- Li4Ce3USe8 (space group R-3m): r²SCAN magnetization M 0.38 μ_B/atom
- RbKCu₂C₄ (space group P4̄m2, tetragonal), at 4 GPa: r²SCAN atomic volume 19.7 Å3/atom
- HfPtAl (space group P6̄2c, hexagonal): r²SCAN E_form -1.12 eV/atom
- Sr₂P₂TeO₉ (space group P1̄, triclinic), temp. 600 K: r²SCAN lattice thermal conductivity 0.99 W m-1 K-1, lattice thermal conductivity κl in the absence of isotopic disorder 0.99 W m-1 K-1, lattice thermal conductivity κL for 100 nm grains 0.95 W m-1 K-1, phonon thermal diffusivity 0.38 mm²/s, CV per unit volume 2.64 MJ/(m³ K), mode-heat-capacity-weighted average anharmonic linewidth as a percentage of frequency 7.9
- zinc selenide, Clᵢ diffusion, charge state -1: RPA+ on HSE06's orbitals (remark: this method missed its lab check) migration energy barrier for 3D percolation 0.88 eV
- Ru₆SiP₃ (space group P2₁/m, monoclinic): r²SCAN worst-axis ρ0λ 23.6 ×10⁻¹⁶ Ω m²
- CsTa3O6(SeO3)2 (space group P-3m1): revPBE+D3 atomic volume 16.1 Å3/atom [experiment: volume = 15.47 Å³/atom (293 K, diffraction)]
- CaTe₂O₅ (space group P2₁/c, monoclinic), (001) face: r²SCAN (remark: perhaps lowered by a distortion) surface energy σ 0.44 J/m²
- Y2HfCu4Ge4 (space group Immm): r²SCAN E_form -0.59 eV/atom
- Pr2Co2Al (space group C2/c): r²SCAN net magnetic moment excluding 4f moments 0.00 μB per formula unit
- VNi₇ (space group Fm3̄m, cubic): OFR2 density of states within about 0.2 eV of the Fermi energy 1.172 states/eV per atom, spin polarization near EF -47.61 %, max. atomic spin moment ms 0.761 μ_B
- cesium ozonide (space group P2₁/c, monoclinic): r²SCAN cesium 5p occupation number per atom 6.0, band center ε_5p − E_VBM of occupied Cs states -7.01 eV, oxygen 2p occupation number per atom 4.0, band center ε_2p − E_VBM of occupied O states -3.81 eV
- Al₅P₃Se₃ (space group Pmm2, orthorhombic), p-type conduction: HSE06 + spin-orbit coupling maximum S²σ/τ at 300 K 7.8 ×10¹⁰ W/(m K² s), maximum S²σ/τ at 600 K 16 ×10¹⁰ W/(m K² s), maximum S²σ/τ at 900 K 21 ×10¹⁰ W/(m K² s)
- MnCo₃Ga₄ (space group P4/mmm, tetragonal): r²SCAN R at λ = 450 nm 43 %, R at λ = 550 nm 48 %, R at λ = 633 nm 48 %, R at λ = 650 nm 48 %
- HfAl2Si (space group I4/mmm): SevenNet-l3i5 (machine-learned potential) softest optical mode frequency at q = 0 (negative if unstable) -66.04 cm^-1
- La₄PdCu₃ (space group Pmm2, orthorhombic): r²SCAN average volume of lanthanum atoms by Bader partitioning 25.8 Å3, average volume of palladium atoms by Bader partitioning 27.7 Å3, average volume of copper atoms by Bader partitioning 23.8 Å3
- boron trioxide-II, substitutional carbon on the oxygen site (CO), Wyckoff site 8b, x = 0.21, y = 0.13, z = 0.35, growth conditions minimizing the defect formation energy: r²SCAN with HSE06 band edges (remark: further charges may be stable) formation energy ΔEf with the Fermi level at the center of the bandgap 1.88 eV
- CaLaAgTe₃ (space group P2₁/m, monoclinic), substitutional zirconium on the lanthanum site (ZrLa): r²SCAN+rVV10 with HSE06 band edges ZPL for capture of a valence-band hole (initial charge state 0) 1.03 eV, lattice relaxation energy for hole capture by the 0 charge state 0.24 eV, mean energy of the phonons coupled to hole capture by a centre of charge 0 15 meV, Huang–Rhys factor S (lower bound, hole capture, q = 0) 15.5, classical hole capture barrier (q = 0) 0.66 eV, free-to-bound emission peak (radiative hole capture, initial q = 0) 0.79 eV
- SrCaZnP₂ (space group Cmc2₁, orthorhombic), phosphorus monovacancy (VP), 4a position (0, 0.42, 0.8), optimal growth conditions for forming this defect: r²SCAN with HSE06 band edges (remark: further charges may be stable) E_form at the VBM (q = +3) 0.45 eV, E_form at the VBM (q = +2) 0.37 eV, E_form at the VBM (q = +1) 0.52 eV
- NaNdFeWO₆ (space group P2₁, monoclinic): r²SCAN+U energy separation to the next valence band of the same spin 0.00 eV
- BeCdGe₂P₄ (space group I4̄, tetragonal): r²SCAN valence-band hole effective mass within the ab plane 0.37 m0, hole effective mass along c 0.42 m0
- MgPd₄Pt₂ (space group C2/m, monoclinic): r²SCAN shear modulus 63.1 GPa, Young's modulus (Y) 170 GPa, Poisson's ratio 0.35, calculated density 13.2 g/cm3, bulk modulus 183 GPa, universal elastic anisotropy index 0.99
- Sr₂Pt₃Au₄ (space group Fmmm, orthorhombic): r²SCAN worst-axis ρ0λ 25.2 ×10⁻¹⁶ Ω m²
- ZrIn2 (space group Pnma): r²SCAN CIE L* 76, colour parameter a* 1, b* value -1, colour coordinate C* (CIELAB) 2
- Ti₄C₃O (space group Cmmm, orthorhombic): r²SCAN+rVV10 density of states within about 0.2 eV of the Fermi energy 0.306 states/eV per atom
- CsK₂F₃ (space group P3̄m1, trigonal): r²SCAN calculated electronic band gap 6.66 eV
- Bi3AsS6 (space group Cmc21): r²SCAN+rVV10 first-order pressure coefficient of the electronic gap -77.9 meV/GPa, calculated volumetric deformation potential of the energy gap 2.53 eV, calculated derivative of the smallest direct gap with respect to ln V 3.47 eV, bulk modulus 32.5 GPa
- Mg₂InPN₄ (space group Pmn2₁, orthorhombic): r²SCAN electron effective mass m* 0.31 m0
- RhIrAl₂ (space group P4/mmm, tetragonal): r²SCAN imaginary part of the interband dielectric function at 3 eV 12, imaginary part of the interband dielectric function at 5 eV 6.4
- Sn2C5Si (space group Pmm2): r²SCAN density of states within about 0.2 eV of the Fermi energy 0.227 states/eV per atom
- Au₄ZnSn (space group P2/m, monoclinic): r²SCAN electric field gradient (EFG) Vzz at zinc nuclei -4.06 ×10²¹ V/m², Zn-site field-gradient asymmetry parameter 0.34, unsigned quadrupole coupling constant (QCC) of Zn 12.0 MHz, highest Zn NQR frequency 3.51 MHz, electric field gradient (EFG) Vzz at tin nuclei -10.9 ×10²¹ V/m², Sn-site field-gradient asymmetry parameter 0.03
- cadmium tetraphosphide (space group P2₁/c, monoclinic), substitutional oxygen on the phosphorus site (OP), Wyckoff position 4e (0.26, 0.21, 0.75), at the chemical potential limit most favorable to the defect: r²SCAN with HSE06 band edges E_form at the VBM (q = +1) 1.39 eV, E_form at the VBM (q = -1) 1.92 eV